Calculated properties

* CaCoSi2 (P21/m): r2SCAN meta-GGA states at the Fermi level per eV per atom of its element (Ca 3d) 0.23, states at the Fermi level per eV per atom of its element (Co 3d) 0.50, states at the Fermi level per eV per atom of its element (Si 3p) 0.20
* (110)-oriented Y3Pd2Al surface (P4/mmm), 7.3-Å-thick slab: DFT (PBEsol) surface energy 1.2 J/m²
* Na2Mo3Te3O16 (C2): r²SCAN shifted to the HSE06 gap refractive index at long wavelengths 2.13, electronic permittivity 4.52, refractive index at 589 nm 2.20, birefringence at long wavelengths 0.082, birefringence at 589 nm 0.093, Abbe number 19
* Ca3Sn2GeF18 (R32), keeping the Sr3Sn2GeF18 lattice: HSE06 hybrid DFT theoretical smallest direct gap 7.511 eV, median energy of the optical transitions 15.75 eV
* YSbO3 (R3m): mBJ theoretical band gap 4.7 eV
* Fm-3m NdS(100) on P-4m2 HgCdTe2(001) [zincblende (100)]: r²SCAN+rVV10 (remark: this method failed a lab check: work of separation) work of separation 0.89 J/m²
* NdCuCl4 (I41/a): HSE06 hybrid DFT (remark: 4f levels left out) theoretical band gap 3.9 eV
* Pt2CoGe (Fmmm): r²SCAN+SOC orbital moments (spins along b, Co) 0.038 μB, orbital moments (spins along a, Ge) 0.001 μB
* TlHg2UBr6 (Fm-3m): r²SCAN+U distance to the next valence band of its spin 0.00 eV
* HfZr2S5Te (P1), P1 order with 56% unlike pairs: B1WC theoretical band gap 1.5 eV
* Pb2MgWO6 (Pnma): r2SCAN meta-GGA electronic permittivity 5.41, ionic permittivity 61.1, refractive index 2.33, birefringence 0.094, reflectance below the gap 0.159, electronic polarisability 18.5 Å³ per formula unit
* 2H-WS2, S vacancy adjacent to substitutional Nb on the W site: HSE06 hybrid DFT binding energy (positive if they attract) (Fermi level at the valence band's top) 0.09 eV, binding energy (positive if they attract) (Fermi level at mid-gap) 0.09 eV, binding energy (positive if they attract) (Fermi level at the conduction band's bottom) -0.33 eV, binding energy (positive if they attract) (between neutral defects) 0.09 eV
* Ba3LaTi2O9 (P-3m1): r2SCAN meta-GGA plasma frequency 1.12 eV, rms Fermi velocity 1.45 ×10⁵ m/s, resistivity times mean free path 59.2 ×10⁻¹⁶ Ω m², lowest plasma frequency 0.24 eV, highest plasma frequency 1.36 eV, resistivity times mean free path along best axis 40.2 ×10⁻¹⁶ Ω m²
* Fe3BO6 (Pnma): r²SCAN+U Neel temperature 419 K, mean field temperature 761 K, Curie Weiss temperature -891 K, magnon bandwidth 110 meV, fastest magnon speed 14 km/s, slowest magnon speed 6.6 km/s [experiment: Néel temperature 508 K]
* Sn2TiS2Se4 (P-3m1), ε_biax = +3% in the (0001) plane, all other strains zero: MACE-MPA-0+D3(BJ) (machine-learned potential) energy relative to the unstrained cell 17.15 meV/atom, mean in-plane stress, positive in tension 3.713 GPa
* InSiTe3 (C2/m), In vacancy: r²SCAN+rVV10 with HSE06 band edges (remark: further charges may be stable) transition level above valence band (+2/+1) 0.18 eV, transition level below conduction band (+2/+1) 0.92 eV, transition level above valence band (+1/-2) 0.52 eV, transition level below conduction band (+1/-2) 0.57 eV, transition level above valence band (-2/-3) 0.84 eV, transition level below conduction band (-2/-3) 0.26 eV